Computed values

HfTi2In [P4/mmm]
functional: optB88-vdW
cell volume per atom: 19.3 A^3/atom

tetragonal MnO2 [I4_1/amd]
functional: r2SCAN+U
cell volume per atom: 10.2 A^3/atom
lab value: MnO2 (P42/mnm): volume 9.30 Å³/atom (diffraction)

Ca3Ga2Sn2SiO12 [I41/acd]
functional: DFT-r2SCAN
cell volume per atom: 12.1 A^3/atom

Cu4InGaAl2S8 [Amm2]
functional: DFT-PBEsol
cell volume per atom: 18.7 A^3/atom

triclinic Mg3O19Pd5Ti3 [P-1]
functional: r2SCAN+U
cell volume per atom: 11.1 A^3/atom

Cs3K2AuSb2 [R-3m]
functional: r2SCAN+D4
cell volume per atom: 40.8 A^3/atom

orthorhombic Al2B2Ru3 [Cmmm]
functional: DFT-r2SCAN
cell volume per atom: 11.1 A^3/atom

monoclinic Au2Ga2SSe3 [C2]
functional: DFT-r2SCAN
cell volume per atom: 24.0 A^3/atom

rhombohedral BiKTe2 [R-3m]
functional: r2SCAN+rVV10
cell volume per atom: 36.4 A^3/atom

L10 CoNi
functional: DFT-PBEsol
cell volume per atom: 10.4 A^3/atom

monoclinic FMoO4Tb [P2_1/c]
functional: DFT-HSE06
cell volume per atom: 14.2 A^3/atom

Ag2ZnAlF7 [Imma]
functional: r2SCAN+rVV10
cell volume per atom: 12.4 A^3/atom

monoclinic Ca3Mg2Sn4 [C2/m]
functional: DFT-r2SCAN
cell volume per atom: 28.2 A^3/atom

hexagonal I3Y [P6_3/m]
functional: DFT-HSE06
remark: doubtful: it relaxed to a cell whose proportions differ from the given one's by over 8%
cell volume per atom: 51.9 A^3/atom
lab value: I3Y (R-3): volume 42.23 Å³/atom (293 K, diffraction)

hexagonal GaInO3 [P6_3/mmc]
functional: DFT-HSE06
cell volume per atom: 11.5 A^3/atom
lab value: volume 11.42 Å³/atom (diffraction)

Y3HfO(OH)11 [P1]
functional: r2SCAN+rVV10
cell volume per atom: 8.4 A^3/atom